First-principles data

Task: estimate the r2SCAN result for amorphous silicon titanium oxide (Ti/(Si+Ti) = 0.07) (remark: a learned potential made the glass).
Answer: zero-frequency dielectric constant 3.892

Task: estimate the r2SCAN result for BaAg6F12 [R-3m].
Answer: shortest Ag–F bond length 2.14 Å and shortest Ba–F bond length 2.76 Å

Task: estimate the r2SCAN+rVV10 result for orthorhombic CuAsSe2 [Pnma, No. 62].
Answer: b-axis hole effective mass 0.29 m0, hole effective mass along the a axis 1.3 m0 and hole eff. mass (c direction) 1.7 m0

Q: What does r2SCAN+rVV10 shifted to the HSE06 gap give for monoclinic ScBr4 [C2/m, No. 12]?
A: The energy at which direct absorption first reaches 1 per micrometre is 3.12 eV, the theoretical excess of the optical onset over the energy gap is 0.03 eV, the energy at which direct absorption first reaches 10 per micrometre is 4.64 eV, the direct absorption coefficient at 589 nm is 0.00 per μm and the ideal solar cell efficiency η (thickness L = 0.5 μm, direct absorption) is 2.0 %.

Task: estimate the r2SCAN+rVV10 result for CsGd2CuS4 [Cmcm].
Answer: electron m* (∥ a) 0.37 m0, electron mass parallel to the b-axis 1.2 m0 and electron mass parallel to the c-axis 2.2 m0

Task: estimate the r2SCAN result for orthorhombic SrYAl3O7 [Cmm2, No. 35].
Answer: stiffness coefficient c44 34.7 GPa, stiffness coefficient c55 54.8 GPa and stiffness coefficient c66 61.9 GPa

Task: estimate the r2SCAN+rVV10 and r2SCAN result for C8H6CdClN3O3S [P21].
Answer: Raman shift Δν̃ of the most intense peak 1398 cm-1, percentage share of the strongest Raman line in the spectrum's area 9, scattering efficiency of the strongest Raman line 86 ×10⁻⁹ per cm per sr, Raman scattering efficiency integrated over the whole spectrum 940 ×10⁻⁹ per cm per sr and average electronic contribution to the dielectric constant 2.94

Task: estimate the r2SCAN result for rhombohedral Cd6HgS6Se [R3m, No. 160].
Answer: lowest zone-center optical phonon frequency (negative if imaginary) 17.98 cm-1

Q: What does r2SCAN give for CaSnO3 [Cmcm]?
A: The theoretical band gap is 3.33 eV.
Measurements on CaSnO3 (Pnma) find a band gap of 4.4 eV (powder, diffuse reflectance).

Q: What does r2SCAN+rVV10 shifted to the HSE06 gap give for triclinic C17H12FN3OS2 [P-1, No. 2]?
A: The energy at which direct absorption first reaches 1 per micrometre is 3.84 eV, the theoretical excess of the optical onset over the energy gap is 0.04 eV, the energy at which direct absorption first reaches 10 per micrometre is 3.94 eV, the direct absorption coefficient at 589 nm is 0.00 per μm and the ideal solar cell efficiency η (thickness L = 0.5 μm, direct absorption) is 0.2 %.

Task: estimate the r2SCAN+rVV10 with HSE06 band edges result for I-42d SiO2(110) on R-3m CaCN2(01-12).
Answer: VBM of SiO2 relative to CaCN2 -2.94 eV and CBM of SiO2 relative to CaCN2 0.0369 eV

Task: estimate the r2SCAN+rVV10 result for monoclinic CsScSiS4 [P2_1/m, No. 11].
Answer: energy above the convex hull 15 meV atom⁻¹, E_coh 4.71 eV per atom and theoretical density 3.16 g/cm³

Task: estimate the r2SCAN with HSE06 band edges result for crystalline MoTiC2 on amorphous Al2O3 (remark: a learned potential made the glass; doubtful).
Answer: p-type SBH 3.909 eV

Task: estimate the r2SCAN result for tetragonal Cu12Zn3Si [P4/mmm, No. 123].
Answer: unscreened Drude ħω_p 7.51 eV, minimum Drude plasma frequency over polarization directions 7.14 eV, lowest-energy plasmon 13.15 eV, Q_LSP (−ε′/ε″) at 633 nm 2.3, solar absorptance αs (opaque) 20 % and luminous transmittance of a 10 nm thick film 44 %

Q: What does HSE06 give for C substituting for O next to interstitial H in monoclinic HfO2?
A: The metastable (+1/0) thermodynamic transition level above the valence band edge is 3.14 eV, the metastable donor ionization energy (+1/0) is 2.54 eV, the metastable acceptor ionization energy (0/-1) is 2.60 eV, the metastable (0/-1) thermodynamic transition level below the conduction band edge is 3.08 eV, the metastable (-2/-3) thermodynamic transition level above the valence band edge is 3.13 eV and the metastable (-2/-3) thermodynamic transition level below the conduction band edge is 2.55 eV.

Q: What does r2SCAN+rVV10 give for triclinic AuGeF6 [P-1, No. 2]?
A: The energy above the convex hull is 0.0 meV atom⁻¹, the E_coh is 3.66 eV per atom, the theoretical density is 6.20 g/cm³ and the formation energy with SOC is -2.013 eV per atom.

Q: What does PBEsol give for tetragonal Hf5Te4 [I4/m, No. 87]?
A: The SC gap is 0.025 meV, the London penetration length is 85 nm, the coherence length ξ is 1900 nm, the electronic specific heat coefficient γ including electron-phonon enhancement is 18 mJ/(K² mol of formula units), the spin-summed density of states at the Fermi energy is 0.61 per eV per atom and the plasma frequency is 2.7 eV.

Task: estimate the r2SCAN result for triclinic Li4As2O7 [P-1, No. 2] (at 600 K).
Answer: phononic part of the thermal conductivity for heat flow along the crystallographic a axis 3.3 W m⁻¹ K⁻¹, lattice thermal conductivity along the b axis 3.2 W m⁻¹ K⁻¹ and phonon thermal conductivity parallel to c 3.1 W m⁻¹ K⁻¹

Task: estimate the r2SCAN result for monoclinic Co(IO3)2 [P2_1, No. 4].
Answer: max. phonon frequency 799 cm-1, highest long-wavelength LO phonon frequency ωLO 799 cm-1, mean vibrational frequency 334 cm-1, Debye temperature θD from the average phonon frequency 640 K, maximum phonon gap width Δω_max 215 cm-1 and vibrational energy at 0 K 62.1 meV atom⁻¹

Task: estimate the r2SCAN with spin–orbit coupling result for conduction-band electrons in tetragonal MgZn2WN4 [I-42m, No. 121].
Answer: peak τ-scaled power factor σS²/τ at room temperature 4.5 ×10¹⁰ W/(m K² s), peak τ-scaled power factor σS²/τ at 600 K 16 ×10¹⁰ W/(m K² s) and peak τ-scaled power factor σS²/τ at 900 K 31 ×10¹⁰ W/(m K² s)

Q: What does r2SCAN give for orthorhombic Y2Pa2Se7 [Imm2, No. 44]?
A: The energy above the convex hull is 37 meV atom⁻¹, the E_coh is 5.37 eV per atom, the theoretical density is 7.33 g/cm³ and the formation energy with SOC is -1.856 eV per atom.

Q: What does r2SCAN give for hexagonal ScZrS3 [P-6c2, No. 188]?
A: The color coordinate L* is 54, the CIELAB red-green coordinate a* is -1, the CIELAB b* (+ yellow, − blue) is -6 and the C*ab is 6.

Task: estimate the r2SCAN result for Ta6Fe7 mu phase.
Answer: K0 192 GPa

Q: What does LDA give for plattnerite (PbO2) (-1.5% uniaxial strain along [100]) (remark: doubtful: the cells may differ in a second way, such as a distortion that only some of them made, so their differences needn't come from the stated change)?
A: The theoretical lowest direct bandgap is 0.450 eV.